Calculated properties

RhZrMg (P4/nmm, tetragonal) by DFT-r2SCAN -> density of states at the Fermi level 0.49 per eV per atom
Rb2O2 (Immm, orthorhombic) by DFT-r2SCAN -> bulk modulus B 30 GPa
V3HfN2 (Amm2, orthorhombic) by SevenNet-l3i5 (machine-learned potential) (remark: without LO-TO splitting) -> highest-frequency Γ mode without LO–TO splitting 536 cm-1
Ba4As2S (I-42d, tetragonal), at 300 kelvin by r²SCAN+rVV10 -> κph ∥ a 1.1 W m-1 K-1, b-direction phonon thermal conductivity kph 1.1 W m-1 K-1, phonon thermal conductivity parallel to c 1.1 W m-1 K-1
Al3Ga3Zr2 (Pmmm, orthorhombic) by DFT-r2SCAN -> number of 3p electrons per aluminum atom in filled states 2.0, mean energy of the filled aluminum 3p states measured from the Fermi level -4.33 eV
Ti4P3 (I-43d), (110) surface, ending in half a plane of P over TiP by DFT-r2SCAN -> work function 4.17 eV
Sn2BeMgP4 (I-4, tetragonal), at 600 kelvin by DFT-r2SCAN -> cutoff frequency for 50% of the phonon heat transport 51 cm-1, cutoff frequency for 90% of the phonon heat transport 107 cm-1
C18H18O6Zn (C2, monoclinic) by r²SCAN+rVV10 -> mean atomic volume 9.1 Å³ per atom [experimental value: volume = 9.98 Å³/atom (299 K, diffraction)]
Ir2Ta5Ti (P-4m2, tetragonal) by DFT-r2SCAN -> G-modulus 125 GPa, elastic modulus 321 GPa, Poisson coefficient 0.28, mass density 16.6 g/cm3, bulk modulus of elasticity 247 GPa, universal anisotropy index A^U 0.42
CuRbCs4Sb2 (R-3m, rhombohedral) by r²SCAN+rVV10 -> shortest Cu–Sb bond length 2.48 angstrom, shortest Cs–Cu bond length 3.74 angstrom, shortest Cs–Sb bond length 3.79 angstrom, shortest Cs–Rb bond length 3.94 angstrom
AgMg3Y (P21/m, monoclinic) by DFT-r2SCAN -> resistivity × MFP, worst axis 26.6 ×10⁻¹⁶ Ω m²
Al6CuFe5 (Cmmm, orthorhombic) by DFT-r2SCAN -> resistivity × MFP, worst axis 41.0 ×10⁻¹⁶ Ω m², transport spin polarisation -7 %
ThCeCs2Se4 (P2/m, monoclinic) by r²SCAN+rVV10 -> density of states at the Fermi level with spin-orbit coupling 0.70 per eV per atom
Ba4B2ON4 (Cmce, orthorhombic), nitrogen vacancy by DFT-HSE06 (remark: further charges may be stable) -> (+1/0) charge transition level above the VBM 3.19 eV, donor ionization energy (+1/0) 0.82 eV, acceptor ionization energy (0/-1) 3.49 eV, (0/-1) charge transition level below the CBM 0.52 eV, (-1/-2) charge transition level above the VBM 3.74 eV, (-1/-2) charge transition level below the CBM 0.27 eV
Ta5Ge (Cmmm, orthorhombic) by r²SCAN+SOC -> D(E) averaged from about 0.2 eV below to about 0.2 eV above EF 0.664 states/eV per atom
stannite SnHgCu2Se4, ruthenium substitutional on tin, 1 out of 5 by optB88-vdW (remark: doubtful) -> total spin moment ms of the cell 0.245 μB, highest spin moment of any atom 0.085 μB